Calculated properties

crystal, space group, case, functional, remark, result, expt.
double perovskite Ba₂MnMoO₆, -, (331) face, r2SCAN+U, may be polar, surface energy 1.1 J/m², -
YZnAsO, No. 129, -, r2SCAN meta-GGA, -, formation energy -2.1 eV per atom, -
TlBa₂Cd₂V₃O₁₂, No. 142, -, r2SCAN meta-GGA, -, shear modulus 34 GPa; Young's modulus 91 GPa, -
MnCoSi2, P21, "(201) surface, no spin", GGA-PBEsol, -, work function 4.9 eV, -
lanthanum orthoniobate (LaNbO₄), No. 13, -, HSE06+BSE, doubtful, binding energy of the lowest direct exciton 0.904 eV; refractive index at 589 nm with excitons 2.229, "LaNbO4 (fergusonite, C2/c): refractive index 2.077 (single crystal, least principal value)"
ZnAl2O4, R-3, -, "the learned potential PET-MAD, at its own relaxed structure and not DFT's", -, "volume in a learned potential, at its own relaxed structure 12.11 Å³ per atom; formation energy in a learned potential, at its own relaxed structures -2.831 eV per atom; energy above rivals in a learned potential, at its own relaxed structures 73 meV per atom", "ZnAl2O4 (Fd-3m): volume 9.44 Å³/atom (diffraction); ZnAl2O4 (cubic, Fd-3m): formation enthalpy -2071.1 kJ/mol (298 K)"
In0.5Al0.5As/In0.875Ga0.125As0.625P0.375 on InAs0.75P0.25(001), -, -, HSE06 + SOC, -, electron barrier from the first layer into the second -0.472 eV; hole barrier from the first layer into the second -0.0796 eV; calculated first layer's gap 1.14 eV; calculated second layer's gap 0.584 eV, -
Ti₂Pd₂SnGe, No. 6, -, r2SCAN meta-GGA, -, "electrons per atom (filled shells, Ti 3d) 2.8; band centre from the valence band top (filled shells, Ti 3d) -1.68 eV; electrons per atom (filled shells, Pd 4d) 9.1; band centre from the valence band top (filled shells, Pd 4d) -4.14 eV; electrons per atom (filled shells, Sn 5s) 1.4; band centre from the valence band top (filled shells, Sn 5s) -7.66 eV", -
K₂Ge₂Se₅, No. 11, -, r2SCAN+rVV10, -, hole mass (along b) 0.99 m_e; hole mass (at 15° from [101]) 14 m_e; hole mass (at 15° from [10−1]) 18 m_e, -
Pt₃AgAu₂, No. 164, -, r2SCAN meta-GGA, -, field gradient Vzz (Ag) -5.44 ×10²¹ V/m²; field gradient's asymmetry (Ag) 0.00, -
La₂Pt₅Ga₄, No. 69, -, r2SCAN meta-GGA, -, width of hyperbolic range 0.00 eV; mean interband ε2 from 800 to 2500 nm 40, -
C₁₀H₁₄Cl₂N₂O₂Pd, No. 2, -, r2SCAN+rVV10, -, energy above hull 288 meV/atom; cohesive energy 4.48 eV/atom; density 1.98 g/cm³, -
BiGaO₃, No. 14, "(001) face, 3.8 Å film", mBEEF, doubtful: it includes the strain energy of another functional's geometry, surface energy 0.3 J/m², -
Ti₅Ir₃, No. 123, -, r2SCAN meta-GGA, -, interband ε2 (0.5 eV) 63; interband ε2 (0.75 eV) 45; interband ε2 (1 eV) 39; interband ε2 (1.25 eV) 41; interband ε2 (1.5 eV) 28; interband ε2 (2 eV) 30, -
KPrS₂(0001) with an Ag₂BaSnS₄(100) overlayer, -, -, r2SCAN+rVV10, -, work of separation 0.23 J/m²; shortest distance across 3.23 Å; interface dipole 1.60 eV, -
YTiRuO₆, No. 13, -, HSE06 hybrid DFT, -, static dielectric constant 29, -